First-principles data

## HfNbRu2 (P4/mmm)
r2SCAN meta-GGA results
real relative permittivity (n² − k²) at 633 nm: 15
Im(ε) at 633 nm: 23

## HfNbAl₆ (No. 123)
r2SCAN meta-GGA results
cell volume per atom: 16.4 Å3/atom

## Cu3AlTe4 (I-42m)
HSE06 hybrid DFT results
calculated E_g: 0.00 eV

## Cr₂B₃ (No. 63)
DFT-LDA results
cell volume per atom: 7.5 Å3/atom
experimental value: volume = 8.10 Å³/atom (diffraction)